Calculated properties

Formula, Space group, expt., Method, Result
Zr5Ir3C, P63/mcm, -, "a learned potential, quasi-harmonic to first order, at constant pressure, on a structure that the potential relaxed and DFT didn't", constant-pressure heat capacity at room temperature from a machine-learning potential 208.8 J/(mol K)
hexagonal close-packed Os, -, "linear thermal expansion coefficient 5 10⁻⁶/K (273 to 373 K), linear thermal expansion coefficient 4.9 10⁻⁶/K (hcp, in the basal plane), linear thermal expansion coefficient 5.8 10⁻⁶/K (hcp, along c, 323 K), Grüneisen parameter 2.1 (295 K, Grüneisen's first rule), heat capacity 5.95 cal/(mol K) (hcp)", GGA-PBEsol, lowest zone-center optical phonon frequency (negative if imaginary) 168.7 cm^-1; direction-averaged CLTE at room temperature 4.717 ppm/°C; linear thermal expansion coefficient perpendicular to the c axis at room temperature 4.301 ppm/°C; CTE ∥ c at room temperature 5.548 ppm/°C; Gruneisen gamma at room temperature 2.192; heat capacity C_p at room temperature 24.21 J/(mol K)
Ca2NiFeO6, R-3, -, "PBEsol, harmonic", "ratio of upper to lower edge frequency of the lowest phonon band gap (PBEsol, 1 if no gap) 1.05; zero-point vibrational energy calculated with PBEsol 58.2 meV atom⁻¹; phonon entropy at 298 K calculated with the PBEsol functional 209 J/(mol K)"
Ga3BP4, P-43m, -, PET-OMAD-S (machine-learned potential), direction-averaged CLTE at room temperature 4.210 ppm/°C; Gruneisen gamma at room temperature 0.620; heat capacity C_p at room temperature 166.24 J/(mol K); standard entropy at 298.15 K 186.24 J/(mol K)
TaV2B6, R-3m, -, PET-OMAD-S (machine-learned potential), direction-averaged CLTE at room temperature 5.171 ppm/°C; Gruneisen gamma at room temperature 1.267; heat capacity C_p at room temperature 141.93 J/(mol K); standard entropy at 298.15 K 114.30 J/(mol K)
ordered AlSb0.5P0.5, P3m1, -, PET-OMAD-S (machine-learned potential), lowest zone-center optical phonon frequency (negative if imaginary) 69.00 cm^-1; direction-averaged CLTE at room temperature 3.864 ppm/°C; linear thermal expansion coefficient perpendicular to the c axis at room temperature 11.31 ppm/°C; CTE ∥ c at room temperature -11.04 ppm/°C; Gruneisen gamma at room temperature 0.490; heat capacity C_p at room temperature 43.96 J/(mol K)
chalcopyrite ZnSnAs2, -, "heat capacity 96.4 J/(mol K), standard entropy 163.7 J/(mol K)", GGA-PBEsol, lowest zone-center optical phonon frequency (negative if imaginary) 58.58 cm^-1; direction-averaged CLTE at room temperature 5.622 ppm/°C; Gruneisen gamma at room temperature 0.658; heat capacity C_p at room temperature 94.80 J/(mol K); standard entropy at 298.15 K 147.40 J/(mol K)
CaPt4Ge12, Im-3, -, "PBEsol, quasi-harmonic to first order, at constant pressure, with the electrons' part, if any", constant-pressure heat capacity at room temperature calculated with PBEsol 416 J/(mol K)
MgZnTe2, P-4m2, -, PET-OMAD-S (machine-learned potential), lowest zone-center optical phonon frequency (negative if imaginary) 51.90 cm^-1; direction-averaged CLTE at room temperature 7.610 ppm/°C; Gruneisen gamma at room temperature 0.727; heat capacity C_p at room temperature 95.48 J/(mol K); standard entropy at 298.15 K 160.60 J/(mol K)
AgScS2, R-3m, -, "r2SCAN, harmonic, at constant volume", isochoric heat capacity at 298 K from r2SCAN harmonic lattice dynamics 93.2 J/(mol K)
TaAs, I41md, -, "PBEsol, quasi-harmonic to first order, at constant pressure", constant-pressure heat capacity at room temperature calculated with PBEsol 47.0 J/(mol K)
SrRhHgH, P-6m2, -, "PBEsol, quasi-harmonic to first order, at constant pressure, with the electrons' part, if any", constant-pressure heat capacity at room temperature calculated with PBEsol 85.6 J/(mol K)